Calculated properties

r2SCAN gives Ir2ZnAl8 [C2/m] a volume of 15 Å³/atom. r2SCAN+U predicts that Mn2GaCr3O8 (manganese gallium chromium oxide) [R-3m] has a volume of 11 Å³/atom. r2SCAN+rVV10 predicts that C30H35N3O4 [P1] has a volume of 8 Å³/atom. r2SCAN+SOC predicts that BaCaAu2Zn2 intermetallic [P-3m1] has a volume of 24 Å³/atom. In the lab, unstrained CaSb2O6 (P-31m) shows a volume of 13.27 Å³/atom (294 K, diffraction). rev-vdW-DF2 gives PbSb2O6-type calcium metaantimonate [P-31m] ((0001) plane strained biaxially by -3%) a volume of 13 Å³/atom. r2SCAN gives Sc6P5 (scandium phosphide) [C2/m] a volume of 20 Å³/atom. B1WC gives FrPtH (francium platinum hydride) [Cmcm] a volume of 26 Å³/atom. r2SCAN predicts that Cl2 Nb2 O7 Pr2 [C2/m] has a volume of 15 Å³/atom. SG4 gives CoSn intermetallic [C2/m] a volume of 16 Å³/atom. PET-OMat-S (machine-learned potential) predicts that Ca1 I1 O6 Rb1 Sr1 [R3] (under 2.5 GPa) has a volume of 16 Å³/atom. r2SCAN gives SrMg3Ag2 [P6/mmm] a volume of 24 Å³/atom. r2SCAN gives Y2PdAg intermetallic [P4/mmm] a volume of 23 Å³/atom. r2SCAN+rVV10 predicts that CaMnSb2 (calcium manganese antimonide) [P4/nmm] has a volume of 26 Å³/atom. EAM (force field) predicts that Ni4PdPt3 intermetallic [I4/mmm] has a volume of 13 Å³/atom. r2SCAN+rVV10 gives Na4BaBi2 intermetallic [R-3m] a volume of 33 Å³/atom. PBEsol predicts that LiBiS2 [R-3m] (+1.5% biaxial strain in the (0001) plane) has a volume of 21 Å³/atom.